Computed values

| Crystal | Space group | Case | Method | Result | experiment |
|---|---|---|---|---|---|
| titanium iridium arsenide TiIrAs | F-43m | with the lattice vectors of TiCoAs | optB88-vdW | computed smallest direct gap 2.073 eV | - |
| cesium potassium thallium chloride CsK2TlCl4 | P2/m | +2.4% (001) biaxial strain, out-of-plane dimension fixed | HISS | computed smallest direct gap 5.590 eV; energy relative to the unstrained cell 4.356 meV/atom; mean in-plane stress, positive in tension 0.795 GPa | - |
| lead telluride PbTe2 | Pnnm | (0 0 1) surface, d_slab = 4.7 Å | HISS+SOC | computed smallest direct gap 0.947 eV | - |
| rubidium silver gold hydride Rb2AgAuH6 | I4/mmm | - | HSE | computed smallest direct gap 2.509 eV | - |
| ordered Mg0.125Cd0.5Zn0.375Se | P3m1 | - | GW (G0W0@PBE) | computed smallest direct gap 1.504 eV | - |
| CdZn3Se3Te | R3m | - | HSE | computed smallest direct gap 1.445 eV | - |
| half-Heusler TiPtGe | F-43m | +3% biaxial strain in the (110) plane, other dimensions held | DSH+SOC | computed smallest direct gap 2.080 eV | - |
| Be3CdMg3S7 | R3m | - | HSE | computed smallest direct gap 3.348 eV | - |
| C2H6Hg | P21/c | - | MS0 | computed smallest direct gap 4.614 eV | - |
| SrSbAsO6 | P312 | applied [1-100]–[0001] shear of +1.5% | DD-RSH-CAM | computed smallest direct gap 6.986 eV; median energy of the optical transitions 13.93 eV | - |
| NaPS2 | C2/c | - | TASK | computed smallest direct gap 1.938 eV | - |
| 4H-stannic sulfide | - | - | DD-r2SCANH | computed smallest direct gap 2.614 eV | SnS2 (CdI2 type (C6), P-3m1): smallest direct gap = 2.88 eV (direct transition, optical absorption) |
| ordered Sn0.1Ge0.3Si0.6 | R3m | under biaxial strain of +1.2% in the (0001) plane | HSE | computed smallest direct gap 0.738 eV; energy relative to the unstrained cell 3.813 meV/atom; mean in-plane stress, positive in tension 2.245 GPa | - |
| rocksalt aluminium nitride | - | -1% [110] uniaxial strain | HSE | computed smallest direct gap 7.415 eV; hole mass (harmonic mean over directions) 0.570 m_e; energy relative to the unstrained cell 1.582 meV/atom; uniaxial stress, positive in tension -6.069 GPa | AlN (F-43m): smallest direct gap = 5.93 eV (film, spectroscopic ellipsometry) |
| ordered In0.875Ga0.125Se0.5S0.5 | P3m1 | -1.5% [0001] uniaxial strain | vdW-DF | computed smallest direct gap 0.671 eV | - |
| Bi3SbSe2Te4 | Pm | -2% biaxial strain in the (010) plane | evGW0@r2SCAN | computed smallest direct gap 0.329 eV | - |